Compound	Space group	Case	measured	Functional	Remark	Result
SrWP2	P31m	-	-	r2SCAN+rVV10	-	net spin moment 0.00 μB/atom
CaPtH4	I4/mcm	-	-	r2SCAN	-	density ρ 6.16 g/cm³; ΔE vs. competing phases 90 meV atom⁻¹; cohesive energy of the solid 3.33 eV/atom
CsAuI3	C2/m	-	CsAuI3 (I4/mmm): band gap = 1.06 eV (powder, optical absorption edge)	HSEsol	-	calculated minimum direct band gap 1.58 eV; density ρ 5.51 g/cm³
Eu₃SrO₄	Pm3̄m	-	-	r2SCAN	-	calculated electronic band gap 0.00 eV
FeKCl₃	Pnma	-	-	r2SCAN+U+rVV10	-	net spin moment 0.00 μB/atom
CrN	P63/mmc	-	CrN (Fm-3m): volume = 8.92 Å³/atom (diffraction)	r2SCAN	-	volume per atom 8.8 Å3/atom
BeMoTa₂B₅	C2	-	-	r2SCAN	-	density ρ 10.46 g/cm³; ΔE vs. competing phases 72 meV atom⁻¹; cohesive energy of the solid 6.83 eV/atom; density of states at the Fermi level 0.31 per eV per atom
AlCaSi	P6₃/mmc	(101̄3) surface	-	r2SCAN	-	surface energy per unit area 0.96 J m-2
MgLaGe	P4/nmm	-	-	r2SCAN	-	highest magnetic moment on any atom 0.31 μ_B; saturation magnetic polarisation J_s 0.13 T; magnitude of the spin polarisation P at the Fermi energy 14 %; magnetic energy difference ΔE = E_other − E_FM (lowest-energy other order) 16 meV per magnetic atom
BaSbAsO₆	P312	-	-	r2SCAN	-	volume per atom 14.7 Å3/atom
dirhodium phosphide (Rh₂P)	Fm3̄m	(331) surface	-	r2SCAN+rVV10	-	surface energy per unit area 2.22 J m-2
TiHfSi₄	F222	(110) surface, 6.4 Å slab	-	RPBE	-	near-Fermi-level density of states (DOS, window half-width ≈ 0.2 eV) 0.430 states/eV per atom
cesium fluoborate (CsBF₄)	I4̄2m	-	CsBF4 (barite type, Pnma): density = 3.305 g/cm³	r2SCAN+rVV10	-	density ρ 3.04 g/cm³; ΔE vs. competing phases 42 meV atom⁻¹; cohesive energy of the solid 5.02 eV/atom
LiBSiO₄	I4̄	-	-	PBEsol	without LO-TO splitting	top zone-centre optical mode 976 1/cm
MoHfSe₃Te	P3m1	neutral molybdenum vacancy (V_Mo), cell size N_atoms = 24	-	rev-vdW-DF2	doubtful	near-Fermi-level density of states (DOS, window half-width ≈ 0.4 eV) 0.776 states/eV per atom
SnAuLi₂	F4̄3m	under 16 GPa pressure	SnAuLi2 (F-43m) at ambient pressure: volume = 16.68 Å³/atom (diffraction)	PET-OMAD-S (machine-learned potential)	-	volume per atom 14.1 Å3/atom